Computed values

compound; symmetry; case; method; remark; result; experiment
Ba3GeO4; Pmn21; -; r2SCAN; has imaginary modes; "ion-clamped dielectric constant 4.15; refraction index 2.04; Δn 0.154; below-bandgap Fresnel reflectance 0.117; electronic polarizability αe 20.0 Å³ per formula unit; max. polar LO freq. 661 cm-1"; -
La3Ni7Ga2; R-3m; -; r2SCAN; -; "per-atom electron population of the occupied Ga(4s) states 1.2; band center ε_4s − EF of occupied Ga states -6.94 eV; per-atom electron population of the occupied Ga(4p) states 2.3; band center ε_4p − EF of occupied Ga states -3.35 eV"; -
CrTiTe4; C2/m; -; r2SCAN+rVV10; -; formation energy -0.59 eV per atom; -
Rh5Ge2Si; Pbam; (100)-oriented surface, 10.7 Å film; rev-vdW-DF2; -; density of states within about 0.2 eV of the Fermi energy 0.697 states/eV per atom; -
CaAuP; P63/mmc; -; BEEF-vdW; -; V/N 21.7 Å³ per atom; volume 20.47 Å³/atom (diffraction)
C substituting for Si at the C54-TiSi2(111)/Si(001) interface; -; 1.12×10¹⁴ per cm²; HSE06; "another sort of site lies lower; a lone dopant may differ; an idealized interface; the same calculation in r2SCAN failed its lab check"; "n-type SBH 0.47 eV; Schottky barrier height to p-type material, φBp 0.68 eV"; -
HgAtF; P-1; -; r2SCAN+rVV10; -; "ΔE_hull 21 meV/atom; density 8.16 g cm⁻³; E_form (SOC) -0.883 eV per atom"; -
Ti3Ni7As4; C2/m; -; r2SCAN; -; "minimum Ni–As interatomic distance 2.28 angstrom; minimum Ti–Ni interatomic distance 2.57 angstrom; minimum Ti–As interatomic distance 2.67 angstrom"; -
F-43m ZnSe(110) on Fm-3m K2O(111); -; -; r2SCAN+rVV10 with HSE06 band edges; -; "valence band step from the substrate to the film -2.08 eV; conduction band step from the substrate to the film -2.95 eV"; -
AgCaCoH6; F-43m; -; PBEsol; doubtful: two programs disagree under PBEsol; softest optical mode frequency at q = 0 (negative if unstable) -31.72 cm-1; -
BePbZn6S8; Cm; neutral sulfur vacancy (site 3 of 8), 32-atom cell, from the pure elements; PBEsol; -; formation energy E_f 1.79 eV; -
post-aragonite SrCO3; -; holes in the valence band; HSE06 + SOC; -; "Seebeck coefficient α for a doping density of 1e+18/cm³ at 600 K 721 uV/K; Seebeck coefficient α for a doping density of 1e+19/cm³ at 600 K 523 uV/K; Seebeck coefficient α for a doping density of 1e+20/cm³ at 600 K 327 uV/K; Seebeck coefficient α for a doping density of 1e+21/cm³ at 600 K 150 uV/K"; -